Computed values

| formula | symmetry | system | experiment | functional | atomic volume [Å3/atom] |
|---|---|---|---|---|---|
| NH4CrCl3 | P-1 | - | - | r2SCAN+rVV10 | 14.2 |
| SrPb3 | Pm-3m | - | SrPb3 (P4/mmm): volume = 30.84 Å³/atom (diffraction) | DFT-PBE | 33.2 |
| Ba3Al2Si2 | Immm | - | volume = 29.86 Å³/atom (diffraction) | DFT-PBE | 31.5 |
| Al | Fm-3m | under an applied pressure of 6 GPa | Al (Fm-3m) at ambient pressure: volume = 16.41 Å³/atom (diffraction) | DFT-PBEsol | 15.2 |
| Hg7In4 | P4/mmm | - | - | DFT-r2SCAN | 26.6 |
| BaLaIn2 | Cmmm | - | - | DFT-PBE | 34.5 |
| Ca3PtO4 | C2/m | - | - | r2SCAN+rVV10 | 13.3 |
| TiTaTe4 | P-3m1 | - | - | r2SCAN+rVV10 | 27.3 |
| half-Heusler MgNiBi | - | - | - | DFT-PBEsol | 19.7 |
| BaAl2Te4 | I422 | - | BaAl2Te4 (P4/nbm): volume = 34.77 Å³/atom (diffraction) | DFT-r2SCAN | 36.1 |
| Cs2MgNiCl6 | P-3m1 | - | - | r2SCAN+rVV10 | 26.5 |
| InGa2PAs2 | P3m1 | - | - | PET-OMat-S (machine-learned potential) | 24.7 |
| rock-salt BaSe | Fm-3m | uniaxially strained by -1% along [111] | unstrained BaSe (Fm-3m): volume = 35.94 Å³/atom (diffraction) | DFT-PBEsol | 35.3 |
| Sr2EuBiO6 | R-3 | - | - | r2SCAN+rVV10 | 15.2 |
| Cs2NaAlP2 | Ibam | - | - | rev-vdW-DF2 | 28.6 |
| TiMn3Sb4 | P6_3/mmc | - | - | DFT-r2SCAN | 21.6 |